RPBE gives LaRuSi2 [Cmcm] (compare: structure) a RPBE equilibrium volume of 19.63 A^3/atom and an energy of formation E_f at the RPBE level of -0.798 eV per atom.
RPBE gives rock-salt ScS [Fm-3m] (compare: structure) a RPBE equilibrium volume of 18.27 A^3/atom and an energy of formation E_f at the RPBE level of -1.759 eV per atom. In experiments on it, the volume is 17.23 Å³/atom (diffraction) and the formation enthalpy is -413 kJ/mol, or -2.14 eV/atom (NaCl type, 298 K).